Task: estimate the HSE06 defect energies in mass action result for MoS$_2$ with Nb impurities at 10^19 cm⁻³, grown at 700 °C under conditions corresponding to 0.6 on a scale from anion-poor (0) to anion-rich (1) (remark: an upper limit).
Answer: log10 of the number of compensating elementary charges per cm³ 12

Task: estimate the PBEsol result for β-tin germanium.
Answer: lowest optical-branch frequency at the BZ center (negative for an imaginary mode) 71.61 cm^-1

Task: estimate the a fit to the RPA's screening (on r²SCAN's bands) result for Na$_4$Ag$_3$Cl$_7$ (R-3m, No. 166).
Answer: range-separation parameter μ 1.29 Å⁻¹

Q: What does PBEsol give for Ta2MoN3 (P-6)?
A: The ρλ figure of merit for basal-plane transport is 11.62 10⁻¹⁶ Ω m², the ρ$_0$ × λ (∥ c) is 14.09 10⁻¹⁶ Ω m², the Poisson's ratio (Voigt–Reuss–Hill average) is 0.308, the longitudinal sound velocity v$_l$ (polycrystalline) is 6.354 km/s, the isotropic aggregate V$_S$ is 3.346 km/s and the Θ$_D$ (elastic) is 500.4 K.

Q: What does r2SCAN give for orthorhombic cobalt ditelluride?
A: The net magnetic moment μ is 0.33 μB/atom.

Q: What does HSE06 with spin-orbit coupling give for zinc blende cadmium telluride?
A: The HSE06+SOC band gap is 1.28 eV, the Δ$_{SO}$ (HSE06+SOC) is 0.945 eV, the valence-band-edge spin splitting calculated with HSE06 is 0.000 meV, the spin splitting at the bottom of the conduction band with the HSE06 hybrid functional is 0.000 meV, the Rashba parameter at the conduction band minimum (HSE06) is 0.00 eV Å and the ΔE$_{valley}$ (VBM, HSE06) is 0.000 meV.
When it is measured, the band gap is 1.44 eV (β, 300 K).

Q: What does r2SCAN give for Mg$_2$(SO$_4$)(TeO$_3$) (P1, No. 1)?
A: The atomic volume is 13.8 Å3/atom.

Task: estimate the HSE06@PBE result for tetragonal zinc fluoride (P = 3 GPa).
Answer: calculated direct band gap 6.159 eV
Experimentally, ZnF2 (P42/mnm) at ambient pressure has a band gap of 7.0 eV.

Task: estimate the HSEsol result for lithium tetraselenophosphate (Li$_3$PSe$_4$) (P-43m, No. 215).
Answer: formation energy -0.81 eV atom⁻¹

Task: estimate the r2SCAN result for Th$_{12}$Co$_6$Zn (Im-3, No. 204).
Answer: formation energy -0.09 eV atom⁻¹

Task: estimate the r2SCAN result for Ga$_2$AlAs$_3$ (I-4m2, No. 119) (under uniaxial strain of +0.75% in the [100] direction).
Answer: atomic volume 22.9 Å3/atom

Q: What does vdW-DF-cx give for MnFeCo (P3m1, No. 156) (under uniaxial strain of +2.4% in the [11-20] direction) (remark: doubtful)?
A: The calculated band gap is 0.00 eV.

Task: estimate the r²SCAN+rVV10 result for RbIO3 (R3m).
Answer: dn_avg/dP 39.72 10⁻³ per GPa, maximum stress-optic coefficient 42.5 per TPa, maximum acousto-optic figure of merit M$_2$ for longitudinal waves 75.98 10⁻¹⁵ s³/kg and maximum n⁷p²/(ρv) for Brillouin scattering 1426.5 10⁻⁹ m² s/kg

Task: estimate the r2SCAN result for K$_7$NaSi$_8$ (Pa-3, No. 205).
Answer: mass density 1.71 g/cm³, E$_{compound}$ − E$_{competing}$ phases 1 meV/atom and crystal binding energy relative to isolated atoms 2.91 eV atom⁻¹

Q: What does PBE give for lanthanum nickel manganite (La$_2$NiMnO$_6$) (P2$_1$/c, No. 14)?
A: The formation energy is -2.45 eV atom⁻¹.

Task: estimate the HSE06 result for CsTlHfO3 (P4/nmm).
Answer: atomic volume 20.8 Å3/atom

Q: What does r2SCAN give for MgPt5Se (P4/mmm)?
A: The mass density is 15.77 g/cm³, the E$_{compound}$ − E$_{competing}$ phases is 115 meV/atom, the crystal binding energy relative to isolated atoms is 5.03 eV atom⁻¹ and the DOS(E$_F$) is 0.33 per eV per atom.

Q: What does HSE06 give for cubic cadmium sulphide (F-43m, No. 216) (P = 2 GPa)?
A: The calculated band gap is 1.95 eV.
Experimentally, CdS (sphalerite, F-43m) at ambient pressure has a band gap of 2.4 eV.

Task: estimate the HSE06 result for bismuth selenoiodide (BiSeI) (P4/nmm, No. 129).
Answer: calculated band gap 0.23 eV
Experimentally, BiSeI (Pnma) has an optical gap of 1.29 eV (roughly, at an unstated temperature, by diffuse reflectance, on a single crystal).

Task: estimate the PBEsol result for GaAl$_2$P$_3$ (I-4m2, No. 119) (under uniaxial strain of +0.8% in the [001] direction).
Answer: lowest optical-branch frequency at the BZ center (negative for an imaginary mode) 106.4 cm^-1, Tr(κ$_L$)/3 at 300 K 38.57 W/m·K, lattice contribution to the thermal conductivity normal to the c axis at 300 K 42.98 W/m·K and average lattice thermal conductivity of the isotopically pure crystal at 300 K 39.36 W/m·K

Task: estimate the r²SCAN+rVV10 result for Pb(OH)Cl·2H$_2$O (P2$_1$, No. 4) (non-spin-polarized).
Answer: mass density 4.05 g/cm³ and crystal binding energy relative to isolated atoms 3.60 eV atom⁻¹

Q: What does evGW0 give for γ-cadmium hydroxide?
A: The calculated band gap is 4.12 eV.
Measurements on Cd(OH)2 (P-3m1) find a band gap of 4.45 eV (nanostructure, 40 nm, optical absorption).

Task: estimate the r2SCAN result for double perovskite Sr₂CdWO₆ (P2₁/c).
Answer: r2SCAN electronic dielectric constant 4.34

Task: estimate the r2SCAN result for NiRuBe2 (Fm-3m).
Answer: mass density 7.63 g/cm³, crystal binding energy relative to isolated atoms 4.98 eV atom⁻¹ and DOS(E$_F$) 0.48 per eV per atom